How well do first-principles methods describe B1 MgS?

### Heat capacity at 300 K
| source | value | notes |
|---|---|---|
| expt. | 45.6 J/(mol K) | heat capacity, 298 K |
| expt. | 45.58 J/(mol K) | heat capacity, 298 K |
| PET-OMAD-S (machine-learned potential) | 46.66 J/(K mol MgS) | calculated |
| r2SCAN+rVV10, quasi-harmonic to first order, at constant pressure, with the electrons' part, if any | 46 J/(K mol MgS) | calculated |
| GGA-PBEsol | 45.98 J/(K mol MgS) | calculated |
| r²SCAN | 45.9 J/(K mol MgS) | calculated |
| GGA-PBE | 46.48 J/(K mol MgS) | calculated |
| LDA | 45.68 J/(K mol MgS) | calculated |
| PBEsol, quasi-harmonic to first order, at constant pressure | 46.2 J/(K mol MgS) | calculated |

### TO phonon
| source | value | notes |
|---|---|---|
| expt. | 251 cm⁻¹ | NaCl type |
| expt. | 237 cm⁻¹ | NaCl type |
| LAK | 222 cm⁻¹ | calculated |
| revPBE+D3 | 271 cm⁻¹ | calculated |
| RPBE | 210 cm⁻¹ | calculated |
| BLYP | 190 cm⁻¹ | calculated |
| PET-MAD, harmonic, on a structure that the potential relaxed and DFT didn't | 241 cm⁻¹ | calculated |
| r²SCAN | 236 cm⁻¹ | calculated |
| HSE | 233 cm⁻¹ | calculated |
| GGA-PBEsol | 242 cm⁻¹ | calculated |
| GGA-PBE | 223 cm⁻¹ | calculated |
| optB88-vdW | 228 cm⁻¹ | calculated |
| PBE0 | 233 cm⁻¹ | calculated |
| r2SCAN-L | 241 cm⁻¹ | calculated |
| revPBE | 213 cm⁻¹ | calculated |
| LDA | 252 cm⁻¹ | calculated |

### Melting point
| source | value | notes |
|---|---|---|
| expt. | 2226 °C, or 2499 K | - |
| expt. | 2227 °C, or 2500 K | cubic |
| r²SCAN | 2080 K | calculated |

### Formation energy
| source | value | notes |
|---|---|---|
| expt. | -84.39 kcal/mol, or -1.83 eV/atom | formation enthalpy, 298 K |
| MACE-MPA-0 (machine-learned potential) | -1.431 eV/atom | calculated |
| GGA-PBEsol | -1.492 eV/atom | calculated |
| PBE+D3 | -1.557 eV/atom | calculated |
| LDA | -1.599 eV/atom | calculated |
| optB86b-vdW | -1.564 eV/atom | calculated |
| r2SCAN+D4 | -1.722 eV/atom | calculated |
| GGA-PBE | -1.436 eV/atom | calculated |
| r2SCAN+D3(BJ) | -1.769 eV/atom | calculated |
| MS2 | -1.602 eV/atom | calculated |
| BLYP | -1.539 eV/atom | calculated |
| OFR2 | -1.529 eV/atom | calculated |
| revPBE | -1.378 eV/atom | calculated |
| HSE | -1.59 eV/atom | calculated |
| PBE0 | -1.604 eV/atom | calculated |

### LO phonon
| source | value | notes |
|---|---|---|
| expt. | 430 cm⁻¹ | NaCl type |
| HSE | 407 cm⁻¹ | calculated |
| PBE0 | 408 cm⁻¹ | calculated |
| r²SCAN | 407 cm⁻¹ | calculated |
| GGA-PBEsol | 397 cm⁻¹ | calculated |
| PBE+D3 | 407 cm⁻¹ | calculated |
| r2SCAN+D4 | 412 cm⁻¹ | calculated |
| r2SCANh | 411 cm⁻¹ | calculated |
| r2SCAN+rVV10 | 411 cm⁻¹ | calculated |
| GGA-PBE | 389 cm⁻¹ | calculated |
| HSE06+D3 | 428 cm⁻¹ | calculated |
| HSEsol | 413 cm⁻¹ | calculated |
| RPBE | 382 cm⁻¹ | calculated |
| LDA | 404 cm⁻¹ | calculated |
| revPBE | 384 cm⁻¹ | calculated |

### Thermal expansion at 300 K
| source | value | notes |
|---|---|---|
| expt. | 14.6 10⁻⁶/K | cubic |
| PET-OMAD-S (machine-learned potential) | 19.52 10⁻⁶/K | calculated |
| r2SCAN+rVV10 | 16.2 10⁻⁶/K | calculated |
| LDA | 14.21 10⁻⁶/K | calculated |
| r2SCAN+rVV10, quasi-harmonic to first order | 15 10⁻⁶/K | calculated |
| GGA-PBEsol | 14.94 10⁻⁶/K | calculated |
| GGA-PBE | 16.32 10⁻⁶/K | calculated |
| PBEsol, fully quasi-harmonic | 17.2 10⁻⁶/K | calculated |
| r²SCAN | 14.92 10⁻⁶/K | calculated |
| PBEsol, quasi-harmonic to first order | 15.9 10⁻⁶/K | calculated |

### Lattice constant a
| source | value | notes |
|---|---|---|
| expt. | 5.2 Å | cubic, 298 K |
| expt. | 5.21 Å | powder, X-ray diffraction |
| AM05 | 5.193 Å | calculated |
| r2SCAN-L | 5.172 Å | calculated |
| vdW-DF-cx | 5.205 Å | calculated |
| r²SCAN | 5.195 Å | calculated |
| revPBE | 5.27 Å | calculated |
| LDA | 5.129 Å | calculated |
| HSEsol | 5.166 Å | calculated |
| HSE | 5.197 Å | calculated |
| GGA-PBEsol | 5.179 Å | calculated |
| HSE06+D3 | 5.114 Å | calculated |
| BEEF-vdW | 5.249 Å | calculated |
| PBE0 | 5.197 Å | calculated |
| GGA-PBE | 5.225 Å | calculated |
| LAK | 5.208 Å | calculated |

### Bulk modulus
| source | value | notes |
|---|---|---|
| expt. | 78.9 GPa | - |
| LDA | 83.26 GPa | calculated |
| GGA-PBEsol | 78.76 GPa | calculated |
| SevenNet-l3i5 (machine-learned potential) | 72.62 GPa | calculated |
| SCAN | 81 GPa | calculated |
| OFR2 | 82.4 GPa | calculated |
| PBE0 | 79.8 GPa | calculated |
| PET-MAD-S 1.6 (machine-learned potential) | 81.82 GPa | calculated |
| GGA-PBE | 74.09 GPa | calculated |
| vdW-DF-cx | 76.4 GPa | calculated |
| r²SCAN | 80 GPa | calculated |
| RPBE | 69.4 GPa | calculated |
| MACE-MPA-0+D3(BJ) (machine-learned potential) | 87.28 GPa | calculated |
| rev-vdW-DF2 | 76.3 GPa | calculated |
| revPBE+D3 | 84.1 GPa | calculated |

### Electronic dielectric constant
| source | value | notes |
|---|---|---|
| expt. | 5.1 | rock salt |
| expt. | 5.11 | rock-salt |
| LDA | 5.59 | calculated |
| GGA-PBEsol | 5.479 | calculated |
| AM05 | 5.449 | calculated |
| PBE0 | 4.9 | calculated |
| HSE06+D3 | 4.98 | calculated |
| r²SCAN | 4.9 | calculated |
| HSE | 4.95 | calculated |
| r2SCAN, on the r2SCAN+rVV10 structure | 4.9 | calculated |
| r2SCANh | 4.78 | calculated |
| revPBE | 5.33 | calculated |
| GGA-PBE | 5.375 | calculated |
| PBEsol+D3(BJ)-ATM | 5.536 | calculated |
| r2SCAN with independent particles and HSE06's gap, on the r2SCAN structure | 5.05 | calculated |
| r2SCAN with independent particles and HSE06's gap | 5.05 | calculated |

### Static dielectric constant
| source | value | notes |
|---|---|---|
| expt. | 11 | rock salt |
| r2SCAN+D3(BJ)-ATM | 13.73 | calculated |
| RPBE | 17.6 | calculated |
| GGA-PBEsol | 14.57 | calculated |
| PBE0 | 15.1 | calculated |
| revPBE | 17.2 | calculated |
| r2SCAN0 | 14.2 | calculated |
| PBEsol+D3(BJ)-ATM | 13.4 | calculated |
| BLYP | 20.6 | calculated |
| PBE+D3 | 14 | calculated |
| LDA | 14.3 | calculated |
| HSE | 15.1 | calculated |
| r2SCANh | 14.4 | calculated |
| r²SCAN | 14.46 | calculated |
| GGA-PBE | 16 | calculated |